Formula	Space group	Case	Theory	Remark	Result	experiment
melt-quenched amorphous Al$_{0.35}$Sn$_{0.31}$In$_{0.2}$Ga$_{0.14}$O$_{1.655}$	-	-	r2SCAN+rVV10	a learned potential made the glass	k$_{min}$(300 K) in the Cahill-Pohl model 1.1 W/m-K; glass-limit thermal conductivity from Cahill's formula for T ≫ Θ$_D$ 1.2 W/m-K; longitudinal wave velocity 5.70 km/s; transverse speed of sound 3.00 km/s	-
Mg2Ni3Sn2	R3m	-	DFT-r2SCAN	-	electronic DOS at the Fermi energy 0.49 per eV per atom	-
Na$_2$NiAlF$_7$	No. 74	-	r2SCAN+U	-	elastic modulus c$_{11}$ 127 GPa; elastic modulus c$_{12}$ 49.5 GPa; elastic modulus c$_{13}$ 33.2 GPa; elastic modulus c$_{22}$ 131 GPa; elastic modulus c$_{23}$ 55.1 GPa; elastic modulus c$_{33}$ 126 GPa	-
Sr2MnSO6	Fm-3m	-	DFT-PBEsol	not the ground state	electron band mass 0.38 m_e	-
Ba$_3$Se$_2$S	No. 164	free holes	r2SCAN + SOC	-	thermoelectric power (TEP) at 600 K with doping of 1e+18 per cubic centimetre 677 μV/K; thermoelectric power (TEP) at 600 K with doping of 1e+19 per cubic centimetre 480 μV/K; thermoelectric power (TEP) at 600 K with doping of 1e+20 per cubic centimetre 290 μV/K; thermoelectric power (TEP) at 600 K with doping of 1e+21 per cubic centimetre 135 μV/K	-
LiBaVCl$_6$	No. 149	-	r2SCAN+U+rVV10	-	electron band mass 7.90 m_e	-
LaCe$_5$IrSe$_2$	No. 38	-	DFT-PBEsol	-	density 9.256 g/cm³; nearest-neighbor distance averaged over all atoms 2.933 Å; length of lattice vector a 3.676 Å; lattice constant b 14.17 Å; cell length c 8.197 Å; mean first-shell distance ⟨R⟩ for the Ce site 2.984 Å	-
melt-quenched amorphous Ge$_{0.28}$Si$_{0.4}$Te$_{0.13}$Se$_{0.19}$	-	-	r2SCAN with HSE06's shift	a learned potential made the glass	index of refraction (n) for 1550 nm light 3.924	-
B2 TlBr	-	-	BLYP	-	c$_{33}$ 31.0 GPa; c$_{44}$ 1.5 GPa; c$_{66}$ 1.5 GPa	C44 = 7.57 GPa (cubic, single crystal, 298 K)
Y3Cu4In7	C2/m	-	DFT-r2SCAN	-	imaginary part of the dielectric constant due to interband transitions at 3 eV 16; imaginary part of the dielectric constant due to interband transitions at 5 eV 7.3	-
CsCl-type CoGa	-	(221) facet	DFT-r2SCAN	-	E$_{vac}$ − E$_F$ 4.60 eV	-
Zn$_3$P$_2$O$_8$	No. 2	-	DFT-PBEsol	-	cell volume per atom 11.2 Å^3/atom	Zn3P2O8 (C2/c): volume = 12.80 Å³/atom (diffraction)